Crystal	Symmetry	System	experimental value	Theory	Remark	Result
CsDyGeI6	P312	-	-	r2SCAN+rVV10	-	bulk modulus K 11 GPa
scheelite SrWO4	I41/a, no. 88	interstitial Sr, in the growth that favours it most	-	r2SCAN with HSE06 band edges	further charges may be stable	defect formation energy E^f for a mid-gap Fermi level 2.76 eV
Sc3TaN4	Cmmm, no. 65	-	-	PBEsol	-	bulk modulus K 250 GPa
Ag6Si2O7	P2/c	-	-	r2SCAN shifted to the HSE06 gap	-	n∞ 2.19; optical dielectric constant 4.79; real part of the complex refractive index at 589 nm 2.37; zero-frequency electronic birefringence Δn(0) 0.025; birefringence (λ = 589 nm) 0.092; direct absorption onset at α = 1 μm⁻¹ 2.15 eV
beta-Ga2Se3	-	+3% biaxial strain in the (010) plane	Ga2Se3 (Cc): a = 6.661, b = 11.652, c = 6.649 Å (X-ray powder diffraction, on the paper's own axes)	r2SCAN	-	a 6.925 Å; unit-cell edge length b 11.65 Å; lattice constant c 6.894 Å; ρ 4.744 g cm⁻³; mean distance to the closest neighbouring atom 2.395 Å; shortest Se–X distance (X in the first shell) 2.347 Å
gamma-BiB3O6	-	interstitial O	-	r2SCAN with HSE06 band edges	further charges may be stable	(0/+) defect level above the top of the valence band 0.98 eV; (0/+) defect level below the bottom of the conduction band 3.95 eV; (2-/0) defect level above the top of the valence band 2.92 eV; (2-/0) defect level below the bottom of the conduction band 2.02 eV
SrCa2Ag2Ge2	R-3m	-	-	r2SCAN	-	volume-normalised absorption cross-section of a small spherical particle in water over 400–700 nm 11 μm²/μm³; volume-normalised absorption cross-section of a small spherical particle in water over 700–1350 nm 2.7 μm²/μm³
VSbSe4	C2/m, no. 12	-	-	r2SCAN	-	mean V spin moment together with the spin it induces in its surroundings 1.54 μ_B
CrCu3Au12	P4/mmm	-	-	r2SCAN	-	Fermi-level DOS including spin-orbit effects 0.33 per eV per atom
MgNiRuSn	F-43m, no. 216	-	-	r2SCAN	-	⟨q_Bader⟩(Mg) 1.60 e; ⟨q_Bader⟩(Ni) -0.56 e; ⟨q_Bader⟩(Ru) -1.24 e; ⟨q_Bader⟩(Sn) 0.20 e
BaF	Fddd, no. 70	-	-	r2SCAN	-	⟨q_Bader⟩(Ba) 0.90 e; ⟨q_Bader⟩(F) -0.90 e
MgNi2H3	Cmce	-	-	r2SCAN+SOC	The undoped crystal's own electrons and holes change the coefficient by 10 μV/K or more up to 10²⁰ per cm³ at 300 K, up to 10²¹ at 600 K and up to 10²¹ at 900 K, and the second set's often at heavier doping and lower temperature too. Those values hang on the overlap, and on giving electrons and holes the same relaxation time. r2SCAN can close a real gap	a-axis Seebeck coefficient αa (undoped, T = 300 K) -3 uV/K; a-axis Seebeck coefficient αa (undoped, T = 600 K) -6 uV/K; a-axis Seebeck coefficient αa (undoped, T = 900 K) -10 uV/K; Seebeck coefficient Sb of the undoped material at 300 K 14 uV/K; Seebeck coefficient Sb of the undoped material at 600 K 31 uV/K; Seebeck coefficient Sb of the undoped material at 900 K 48 uV/K
Sr2NiPd4As3	P-4m2	-	-	r2SCAN	-	size of the Ni NMR quadrupolar coupling CQ 15.2 MHz; Ni NQR frequency ν_NQR (highest line) 7.61 MHz
VMnP	P-62m, no. 189	-	-	r2SCAN	-	average volume of vanadium atoms by Bader partitioning 9.7 Å³; average volume of manganese atoms by Bader partitioning 10.5 Å³; average volume of phosphorus atoms by Bader partitioning 16.0 Å³
CsCaUCl6	P-31c, no. 163	-	-	r2SCAN+U	-	m(U) 2.72 μ_B
Sn4Bi	P21/c, no. 14	-	-	r2SCAN+rVV10	-	colour parameter L* 93; CIE a* 1; b* value 2; C* value in CIELAB color space 2